DFT results

formula, symmetry, case, method, result, observed
La3PdPt2Pb3, P-62m, -, r2SCAN meta-GGA, reflectance at a wavelength of 450 nm 44 %; reflectance at a wavelength of 550 nm 50 %; reflectance at a wavelength of 633 nm 56 %; reflectance at a wavelength of 650 nm 56 %, -
B-niobium pentoxide, -, -, DFT (PBEsol), lowest q = 0 optical phonon frequency ν_opt (minus sign if imaginary) 104.5 cm-1, -
GeP7, P2_1/c, -, r2SCAN meta-GGA, average Bader volume of Ge 25.0 Å3; average Bader volume of P 21.2 Å3, -
Ca2MgRh4Ge3(101) surface, P-4m2, "half a layer of Ca termination above RhGe and, on the other side, half a layer of Ca termination above MgRh", r2SCAN meta-GGA, average surface energy of the two slab faces 1.32 J m-2; mean surface stress (fxx + fyy)/2 (tension positive) 1.2 N/m, -
Nb2NiCu, P4/mmm, -, r2SCAN meta-GGA, real part of the relative permittivity at 633 nm -10; ε2 at 633 nm 14, -
CaSeF6, R-3, -, r2SCAN meta-GGA, B/G 0.80; speed of sound (longitudinal) 3.13 km/s; transverse speed of sound 2.14 km/s; average sound velocity 2.33 km/s; Debye temperature 279 K; minimum phonon thermal conductivity 0.67 W/m-K, -
orthorhombic silicon disulfide, -, uniaxial strain ∥ [100]: -3%, HSE06+D3, volume per atom 25.8 Å^3/atom, unstrained SiS2 (Ibam): volume 24.65 Å³/atom (diffraction)
Cu3Au7Al2, P-1, -, r2SCAN meta-GGA, average Bader volume of Cu 11.8 Å3; average Bader volume of Au 20.6 Å3; average Bader volume of Al 6.9 Å3, -